First-principles data

hexagonal FeInO3 (P63/mmc) | r2SCAN, at 300 K with vibrations | equilibrium volume at room temperature (r2SCAN + phonons): 11.85 Å³ per atom [expt.: volume = 11.67 Å³/atom (296 K, diffraction)]
Cu3Mn (#221) | r2SCAN, at 300 K with vibrations | equilibrium volume at room temperature (r2SCAN + phonons): 12.59 Å³ per atom